Calculated properties

1. LaAl2Sb2 (P-3m1): PBEsol product of resistivity and electron mean free path along the c direction 21.88 10⁻¹⁶ Ω m²
2. crystal of SnS with sodium doping of 10^18.5 per cm³, thermally annealed at 250 °C following 300 °C growth at anion share 1 under hydrogen at 10^−2 bar: r²SCAN (remark: hydrogen from H2 or its compound with the anion, whichever gives it the lower chemical potential) log₁₀ of the valence-band hole concentration in cm⁻³ 19.45, log10 concentration at the solubility limit (at./cm³) 20.09, supersaturation (μ − μ_sat) -0.294 eV
3. Cs₃O₄Sb (Pnma, #62): r²SCAN+rVV10 (remark: without LO-TO splitting) ω_max(Γ) 729 1/cm
4. ReGa (P63/mmc): PBEsol ρ(300 K) 44 μΩ·cm
5. K₂MgO₂ (Ibam, #72): r²SCAN magnetic moment per atom 0.0 μ_B/atom
6. As₂CaZn₂ (P3̄m1, #164), P = 6 GPa: r²SCAN volume 19 Å3/atom; vs measured: As2CaZn2 (P-3m1) at ambient pressure: volume = 21.03 Å³/atom (diffraction)
7. GaSe, doped with 10^16.6 cm⁻³ Cd and 10^16 cm⁻³ O, grown at 750 °C with anion share 1: r²SCAN log₁₀ of the valence-band hole concentration in cm⁻³ 16.44, common logarithm of the compensating charge per cubic centimetre 12.68, log10 concentration at the solubility limit (at./cm³) 17.48, supersaturation (μ − μ_sat) -0.255 eV
8. hcp Mg, under biaxial strain of +4.5% in the (101̄0) plane: r²SCAN lowest zone-center optical phonon frequency (negative if imaginary) 102.3 1/cm, electron-phonon coupling constant λ 0.269, electron mean free path λ (300 K) 24.47 nm; vs measured: unstrained Mg (P63/mmc): electron–phonon coupling constant = 0.35 (recommended thermodynamic lambda)
9. MoN₂W (P6̄m2, #187), ordered P6̄m2 structure with 12% unlike-atom pairs: PET-OMAD-S (machine-learned potential) volume 10 Å3/atom
10. TlZr₃ (Pm3̄m, #221): r²SCAN ρ 8.87 g/cm3, E_coh per atom 4.94 eV per atom, total density of states (TDOS) at EF 0.74 per eV per atom
11. Li2PtSi3 (P63/mmc): r²SCAN volume 14 Å3/atom
12. CaBGeH (P3m1): LDA calculated band gap 0.5 eV
13. SrZn₅ (P6/mmm, #191): r²SCAN heat of formation -0.2 eV per atom
14. AuIn₂Na (Cmcm, #63): r²SCAN volume 23 Å3/atom
15. CrFN (Cmmm, #65): HSE06 maximum local spin moment 2.736 μ_B
16. BaH₂ (P4₂/mnm, #136): r²SCAN ρ 3.06 g/cm3, energy above the convex hull of competing phases 180 meV per atom, E_coh per atom 2.69 eV per atom; vs measured: BaH2 (Pnma): density = 4.21 g/cm³ (298 K)
17. MoSi2-type PdTi₂ (I4/mmm, #139), under biaxial strain of +1.5% in the (001) plane: MEAM (force field) (remark: doubtful: it relaxed to a cell whose proportions differ from the given one's by over 8%) energy difference ΔE with respect to the unstrained lattice 2.899 meV per atom, average in-plane stress (tensile positive) 1.962 GPa
18. Ca3Mg5Pd2 (P4/mbm): r²SCAN magnetic moment per atom 0.0 μ_B/atom
19. hcp Ru (P63/mmc), at 6 GPa: PBE N(E) within ~0.2 eV of EF 0.779 states/eV per atom, avg. Fermi velocity vF 6.696 10⁵ m/s
20. B₄CuScTi₂ (Pmm2, #25): r²SCAN incompressibility 180 GPa
21. Al₂AsInP₂ (I4̄m2, #119), under biaxial strain of +3% in the (001) plane: GW (G0W0 from PBE) calculated band gap 1.9 eV
22. LaS₂Y (R3̄m, #166): PBE ρ 5.23 g/cm3, energy above the convex hull of competing phases -5 meV per atom, E_coh per atom 5.74 eV per atom, total density of states (TDOS) at EF 0.52 per eV per atom
23. Se₄SnTi (Pmn2₁, #31), 2D form, layer count 1: optB88-vdW energy of cleavage 0.4 J/m²
24. MoS₄W (P6̄m2, #187), under biaxial strain of -2.4% in the (0001) plane: GFN1-xTB (tight binding) (remark: doubtful: it relaxed to a cell whose proportions differ from the given one's by over 8%) electron effective mass 1.12 m_0
25. Ac₂MnNiO₆ (I4/mmm, #139): r²SCAN+U largest site-resolved magnetic moment 2.71 μ_B, saturation magnetization 0.00 T, E(lowest non-FM order) − E(FM) -12 meV per magnetic atom
26. S₃TeW₂ (Pmn2₁, #31): PBE+D3(BJ) incompressibility 59 GPa
27. Bi2Se3 (Cm): r²SCAN+rVV10 volume 31 Å3/atom; vs measured: Bi2Se3 (R-3m): volume = 28.38 Å³/atom (diffraction)
28. Cu₂HfHgTe₄ (P4̄2m, #111): HSE06 calculated band gap 1.4 eV
29. H₃Sb (P2₁3, #198): r²SCAN+D4 ρ 2.91 g/cm3, energy above the convex hull of competing phases 255 meV per atom
30. LaSbTe (Pnma, #62): r²SCAN+rVV10 volume 31 Å3/atom
31. As₂Fe (Pnnm, #58): PBEsol unit-cell edge length a 5.249 Å, b 5.914 Å, cell length c 2.842 Å, ρ 7.744 g/cm3, mean distance to the closest neighbouring atom 2.328 Å, shortest As–neighbor distance in the first coordination shell 2.328 Å; vs measured: a = 5.301, b = 5.986, c = 2.882 Å (diffraction, on the paper's own axes), density = 7.4 g/cm³ (loellingite)
32. Li2CN2 (I4/mmm), +3% biaxial strain in the (001) plane: PBEsol C13 38.27 GPa, C33 112.6 GPa, C44 6.60 GPa, energy difference ΔE with respect to the unstrained lattice 3.859 meV per atom, average in-plane stress (tensile positive) 1.829 GPa, Poisson's ratio (Voigt–Reuss–Hill average) 0.351